Benchmark for phenacite (Be2SiO4)

### Volume
| source | value | notes |
|---|---|---|
| the RPA on the volume (on r2SCAN's orbitals) | 8.81 Å³/atom | calculated |
| PBE+D3 | 8.87 Å³/atom | calculated |
| rev-vdW-DF2 | 8.95 Å³/atom | calculated |
| PBE | 9.04 Å³/atom | calculated |
| r²SCAN | 8.8 Å³/atom | calculated |
| HSE06 | 8.78 Å³/atom | calculated |
| PBE0 | 8.78 Å³/atom | calculated |
| PBEsol, at 300 K with vibrations, on the crystal relaxed again in that | 8.95 Å³/atom | calculated |
| MACE-MPA-0 (a learned potential that was trained on PBE), at its own relaxed structure and not DFT's | 9.11 Å³/atom | calculated |
| PBEsol | 8.84 Å³/atom | calculated |
| optB88-vdW | 8.97 Å³/atom | calculated |
| PET-OMat (a learned potential that was trained on PBE), at its own relaxed structure and not DFT's | 9.06 Å³/atom | calculated |
| vdW-DF-cx | 8.96 Å³/atom | calculated |
| LDA | 8.59 Å³/atom | calculated |
| lab | 8.82 Å³/atom | diffraction |

### Lattice constant a
| source | value | notes |
|---|---|---|
| HSE06 | 12.46 Å | calculated |
| r²SCAN | 12.46 Å | calculated |
| PBEsol | 12.49 Å | calculated |
| PBE | 12.57 Å | calculated |
| PBE0 | 12.46 Å | calculated |
| revPBE+D3 | 12.48 Å | calculated |
| BEEF-vdW | 12.6 Å | calculated |
| r2SCAN0 | 12.4 Å | calculated |
| vdW-DF-cx | 12.54 Å | calculated |
| HSEsol | 12.39 Å | calculated |
| revPBE | 12.65 Å | calculated |
| RPBE | 12.68 Å | calculated |
| revTPSS | 12.54 Å | calculated |
| LDA | 12.37 Å | calculated |
| lab | 12.472 Å | phenacite |
| lab | 12.45 Å | phenakite |
| lab | 12.474 Å | phenakite |

### Heat capacity at 300 K
| source | value | notes |
|---|---|---|
| r2SCAN, quasi-harmonic to first order, at constant pressure, with the electrons' part, if any | 95.9 J/(K mol Be2SiO4) | calculated |
| first-order quasi-harmonic phonons in HSE06 (with r2SCAN's k-mesh correction) | 95.9 J/(K mol Be2SiO4) | calculated |
| lab | 22.84 cal/(mol K) | heat capacity, phenacite, 298 K |